{"compound": "amorphous Zr67W28Ir5", "method": "r2SCAN", "remark": "a learned potential made the glass; some cells are partly ordered", "density [g/cm³]": 9.79}
{"compound": "monoclinic MoNb3V", "space_group": "C2/m", "method": "r2SCAN", "shear modulus [GPa]": 58.5, "Young's modulus [GPa]": 158, "Poisson ratio": 0.35, "density [g/cm³]": 8.43, "hydrostatic bulk modulus [GPa]": 174, "universal anisotropy index": 0.63}
{"compound": "valentinite (O3Sb2)", "method": "r2SCAN+rVV10", "remark": "doubtful: it includes the strain energy of another functional's geometry", "formation energy [eV/atom]": -1.51, "observed": "formation enthalpy = -169.3 kcal/mol (orthorhombic)"}
{"compound": "tetragonal AlHfN4Ta", "space_group": "P4_122", "method": "r2SCAN", "volume [Å³/atom]": 11.8}
{"compound": "tetragonal Ag2Cl6K3", "space_group": "I4/mmm", "method": "r2SCAN+rVV10", "formation energy [eV/atom]": -1.54}
{"compound": "tetragonal MnNa4O4", "space_group": "P-42_1c", "method": "r2SCAN+U", "volume [Å³/atom]": 13.1}
{"compound": "MgTe", "space_group": "F-43m", "method": "HSE06", "calculated band gap [eV]": 3.27, "observed": "band gap = 3.67 eV (2 K)"}
{"compound": "orthorhombic Na2O7W2", "space_group": "Cmc2_1", "method": "r2SCAN", "shear modulus [GPa]": 48.3, "Young's modulus [GPa]": 122, "Poisson ratio": 0.27, "density [g/cm³]": 6.32, "hydrostatic bulk modulus [GPa]": 74.4, "universal anisotropy index": 3.2}
{"compound": "BaAg2Se2", "space_group": "P-3m1", "method": "DD-r2SCANH", "calculated smallest direct gap [eV]": 1.896}
{"compound": "rhombohedral AlN5Sc4", "space_group": "R-3m", "method": "r2SCAN", "volume [Å³/atom]": 10.8}
{"compound": "orthorhombic AgLaPd2Pt2", "space_group": "Imm2", "method": "PBEsol", "remark": "without LO-TO splitting", "highest zone-center phonon frequency [cm-1]": 267}
{"compound": "trigonal AgF6Ta", "space_group": "P-31c", "method": "r2SCAN shifted to the HSE06 gap", "refractive index at 589 nm (across c)": 1.54, "refractive index at 589 nm (along c)": 1.56}
{"compound": "cubic F12K3Mn4", "space_group": "Im-3m", "method": "HSE06", "calculated gap of one spin [eV]": 9.19}
{"compound": "Ti2VAlC", "space_group": "P4/mmm", "method": "r2SCAN", "bulk modulus [GPa]": 165}
{"compound": "tetragonal AuCl4K2", "space_group": "P4/mmm", "method": "HSE06", "sizes of the largest moments within atomic spheres (Au) [μB]": 0.44, "sizes of the largest moments within atomic spheres (Cl) [μB]": 0.11}
{"compound": "anti-Ruddlesden-Popper OSb2Sr4", "method": "r2SCAN", "mean electron effective mass [m_e]": 0.24}